1. AlSiO₃ (space group P3̄1m, No. 162): HSE06+BSE (remark: doubtful: the reference from which the result counts may be unsound) Eb (lowest direct exciton) 1.241 eV
2. Sn₂FeLiO₆ (space group R3, No. 146): G0W0+BSE (remark: not the ground state) Eb (lowest direct exciton) 1.124 eV, E_opt (first bright exciton) 3.655 eV, index of refraction n at a wavelength of 589 nm accounting for electron-hole attraction 2.097
3. ZnAs₂F₁₂ (space group P1̄, No. 2), at 3 GPa: HSE06+BSE Eb (lowest direct exciton) 2.462 eV, E_opt (first bright exciton) 5.386 eV, index of refraction n at a wavelength of 589 nm accounting for electron-hole attraction 1.575
4. AlNaSiS₄ (space group I4̄, No. 82): HSE06+BSE Eb (lowest direct exciton) 0.812 eV, E_opt (first bright exciton) 4.360 eV, index of refraction n at a wavelength of 589 nm accounting for electron-hole attraction 2.266
5. C₄H₁₀ (space group P2₁/c, No. 14): HSE06+BSE Eb (lowest direct exciton) 1.909 eV, E_opt (first bright exciton) 7.231 eV, index of refraction n at a wavelength of 589 nm accounting for electron-hole attraction 1.637
6. scheelite-type zirconium(IV) silicate, +1.6% biaxial strain in the (001) plane: HSE06+BSE Eb (lowest direct exciton) 0.792 eV, E_opt (first bright exciton) 5.158 eV, index of refraction n at a wavelength of 589 nm accounting for electron-hole attraction 2.126 [experiment: unstrained ZrSiO4 (zircon, I41/amd): refractive index 1.923 (at 589 nm, approximate)]
7. sodium azide (space group R3̄m, No. 166): HSE06+BSE Eb (lowest direct exciton) 4.005 eV, E_opt (first bright exciton) 4.970 eV
8. C₂H₆N₁₀O₂ (space group P1̄, No. 2), at 3 GPa: G0W0+BSE Eb (lowest direct exciton) 1.355 eV, E_opt (first bright exciton) 4.997 eV, index of refraction n at a wavelength of 589 nm accounting for electron-hole attraction 1.831
9. wurtzite-derived Mg₂PN₃: HSE06+BSE Eb (lowest direct exciton) 0.597 eV, index of refraction n at a wavelength of 589 nm accounting for electron-hole attraction 2.115
10. C₁₈H₁₆Cl₂N₄O₂Se₂ (space group P1̄, No. 2): HSE06+BSE Eb (lowest direct exciton) 1.435 eV
11. beryllium monoxide (space group P4₂/mnm, No. 136), +2% biaxial strain in the (100) plane: HSE06+BSE Eb (lowest direct exciton) 0.673 eV, E_opt (first bright exciton) 8.219 eV, photon energy at which the absorption coefficient reaches 10 μm⁻¹ 8.062 eV, 589 nm reflectivity 7.548 %, RI at 589 nm 1.758, RI at 193 nm 1.972 [experiment: unstrained BeO (hexagonal, P63mc): refractive index 1.719 (293 K); unstrained BeO (wurtzite, P63mc): exciton binding energy 175 meV]
12. TlAsF4 (space group C2): HSE06+BSE Eb (lowest direct exciton) 1.324 eV, E_opt (first bright exciton) 4.492 eV, index of refraction n at a wavelength of 589 nm accounting for electron-hole attraction 1.844
13. cesium tetrahydridoborate (space group F4̄3m, No. 216): HSE06+BSE Eb (lowest direct exciton) 1.308 eV, E_opt (first bright exciton) 5.738 eV, index of refraction n at a wavelength of 589 nm accounting for electron-hole attraction 1.669 [experiment: CsBH4 (Fm-3m): refractive index 1.498 (at 589 nm)]
14. CuBa₂O₂F (space group R3̄m, No. 166): HSE06+BSE Eb (lowest direct exciton) 1.293 eV, E_opt (first bright exciton) 2.676 eV
15. SO3 (space group P-421c), at 2 GPa: HSE06+BSE Eb (lowest direct exciton) 2.253 eV, E_opt (first bright exciton) 5.780 eV, index of refraction n at a wavelength of 589 nm accounting for electron-hole attraction 1.703
16. VNbLu₂O₈ (space group C2, No. 5): HSE06+BSE (remark: doubtful) Eb (lowest direct exciton) 0.769 eV, index of refraction n at a wavelength of 589 nm accounting for electron-hole attraction 2.323
17. zirconium titanate (space group C2, No. 5): G0W0+BSE Eb (lowest direct exciton) 0.622 eV, E_opt (first bright exciton) 4.072 eV, index of refraction n at a wavelength of 589 nm accounting for electron-hole attraction 2.296 [experiment: ZrTiO4 (Pbcn): refractive index 2.2 (film, at 500 nm)]
18. GaPOS₃ (space group P1, No. 1), -2.4% uniaxial strain along [001]: G0W0+BSE Eb (lowest direct exciton) 0.587 eV, E_opt (first bright exciton) 4.760 eV, index of refraction n at a wavelength of 589 nm accounting for electron-hole attraction 2.239
19. ZnBa₂O₂Cl₂ (space group C2/m, No. 12), on the lattice of Sr2ZnO2Cl2: HSE06+BSE Eb (lowest direct exciton) 0.953 eV, index of refraction n at a wavelength of 589 nm accounting for electron-hole attraction 1.975
20. ZnMg₃O₄ (space group R3̄m, No. 166), -1.6% uniaxial strain along [1-100]: HSE06+BSE Eb (lowest direct exciton) 0.586 eV, index of refraction n at a wavelength of 589 nm accounting for electron-hole attraction 1.894
21. calcium molybdenum oxide (space group P2/c, No. 13): G0W0+BSE Eb (lowest direct exciton) 1.534 eV, E_opt (first bright exciton) 4.415 eV, index of refraction n at a wavelength of 589 nm accounting for electron-hole attraction 1.981 [experiment: CaMoO4 (I41/a): refractive index 1.97]
22. MgRb₂I₃Cl (space group Immm, No. 71): HSE06+BSE Eb (lowest direct exciton) 0.588 eV, E_opt (first bright exciton) 3.627 eV, index of refraction n at a wavelength of 589 nm accounting for electron-hole attraction 2.020
23. SrO₃ (space group Aea2, No. 41): HSE06+BSE Eb (lowest direct exciton) 2.543 eV
24. BaFBr (space group P6̄m2, No. 187): HSE06+BSE Eb (lowest direct exciton) 0.625 eV, E_opt (first bright exciton) 4.958 eV, index of refraction n at a wavelength of 589 nm accounting for electron-hole attraction 1.929 [experiment: BaFBr (P4/nmm): refractive index 1.738 (powder, at 589 nm, in the basal plane, grain immersion in white light)]
25. cadmium carbodiimide (space group R3̄m, No. 166), +0.8% biaxial strain in the (11-20) plane: HSE06+BSE Eb (lowest direct exciton) 0.417 eV, index of refraction n at a wavelength of 589 nm accounting for electron-hole attraction 2.142
26. TlKC₂O₆ (space group R3̄, No. 148): HSE06+BSE Eb (lowest direct exciton) 1.336 eV, E_opt (first bright exciton) 3.181 eV, photon energy at which the absorption coefficient reaches 10 μm⁻¹ 3.019 eV, 589 nm reflectivity 11.03 %, RI at 589 nm 1.995
27. V₄GaIn₃O₁₆ (space group C2, No. 5): HSE06+BSE Eb (lowest direct exciton) 0.413 eV, E_opt (first bright exciton) 2.710 eV, index of refraction n at a wavelength of 589 nm accounting for electron-hole attraction 2.650
28. YAg₂KCl₆ (space group R3̄, No. 148): G0W0+BSE Eb (lowest direct exciton) 1.270 eV, E_opt (first bright exciton) 4.868 eV, index of refraction n at a wavelength of 589 nm accounting for electron-hole attraction 1.742
29. ZnCa₂O₂ClBr (space group I4mm, No. 107), on the lattice of Sr2ZnO2ClBr: HSE06+BSE Eb (lowest direct exciton) 0.647 eV, index of refraction n at a wavelength of 589 nm accounting for electron-hole attraction 1.968
30. potassium hexafluoroniobate(V) (space group Fm3̄m, No. 225): G0W0+BSE Eb (lowest direct exciton) 4.840 eV, E_opt (first bright exciton) 7.198 eV, index of refraction n at a wavelength of 589 nm accounting for electron-hole attraction 1.327
31. hafnium titanate (space group Cmmm, No. 65): HSE06+BSE Eb (lowest direct exciton) 0.512 eV, index of refraction n at a wavelength of 589 nm accounting for electron-hole attraction 2.382 [experiment: HfTiO4 (orthorhombic, Pbcn): refractive index 2.2 (film, at 550 nm, annealed, XPS Hf:Ti 0.38:0.62)]
32. rock salt potassium bromide, -3% uniaxial strain along [111]: G0W0+BSE Eb (lowest direct exciton) 0.792 eV, E_opt (first bright exciton) 6.515 eV, index of refraction n at a wavelength of 589 nm accounting for electron-hole attraction 1.672 [experiment: unstrained KBr (Fm-3m): exciton binding energy 0.7 eV; unstrained KBr (NaCl type, Fm-3m): refractive index 1.559 (at 589 nm, 291 K)]